DFT results

At the r2SCAN+rVV10 level, MoSi₂N₄ (#160) shows a volume of 10 Å³/atom.

According to HSE06, Mg₂Hf₂AsP₃ (#6) (at 6 GPa) has a volume of 18 Å³/atom.

According to PBEsol, HfTiV₄Mo₂N₄ (#31) (2 + 2 superlattice) has a volume of 11 Å³/atom.

According to PBEsol, PbGe₇ (#146) has a volume of 22 Å³/atom.

At the r²SCAN level, YMg₂Al₅ (#139) shows a volume of 19 Å³/atom.

According to r²SCAN, CrCu₃ (#225) (remark: not the ground state) has a volume of 12 Å³/atom.

At the r²SCAN level, Ba₄ZnIr₃O₁₂ (#166) shows a volume of 14 Å³/atom.

At the PBEsol level, magnesium nitride (#194) (+2% biaxial strain in the (0001) plane) shows a volume of 13 Å³/atom.

According to r²SCAN, Sc₄RuPd (#123) has a volume of 20 Å³/atom.

At the r2SCAN+rVV10 level, C10H18Cu2N4O10 (P-1) shows a volume of 9 Å³/atom. Experiment gives C10H18Cu2N4O10 (P-1) a volume of 9.18 Å³/atom (120 K, diffraction).

According to r2SCAN+rVV10, PbSn2GeTe4 (Pm) has a volume of 32 Å³/atom.

According to PET-OMat-S+D3(BJ) (machine-learned potential), arsenic sulfoiodide (#156) has a volume of 26 Å³/atom.

At the r2SCAN+rVV10 level, C7H6INO4S (P21/c) shows a volume of 12 Å³/atom.

According to r²SCAN, Ag6AsPO8 (R3) (-3% biaxial strain in the (10-10) plane) has a volume of 14 Å³/atom.

According to r²SCAN, ScPo (P63/mmc) has a volume of 28 Å³/atom. In the lab, it shows a volume of 26.50 Å³/atom (diffraction).

According to r²SCAN, Na₄Pa₃O₁₀ (#139) has a volume of 16 Å³/atom.

According to r²SCAN, InAlS₂ (#140) has a volume of 23 Å³/atom.

At the r²SCAN level, Mg5RhAu4 (P4/mmm) shows a volume of 17 Å³/atom.

At the r2SCAN+rVV10 level, Cs2CaCdCl6 (Fm-3m) shows a volume of 30 Å³/atom.

At the LDA level, Ca₃GeO₅ (#215) (-1.5% biaxial strain in the (001) plane) shows a volume of 14 Å³/atom.

At the r2SCAN+U level, La₂MgCoO₆ (#148) shows a volume of 11 Å³/atom.

According to r²SCAN, Nb₄Cr₂Al₃C₃ (#15) has a volume of 14 Å³/atom.

At the PBEsol level, CsScH₂P₂O₈ (#14) (+4.5% uniaxial strain along [100]) shows a volume of 13 Å³/atom. Experimentally, unstrained CsScH2P2O8 (P21/c) has a volume of 12.88 Å³/atom (295 K, diffraction).

At the PBEsol level, Fe5PtCoNi3 (P4mm) shows a volume of 11 Å³/atom.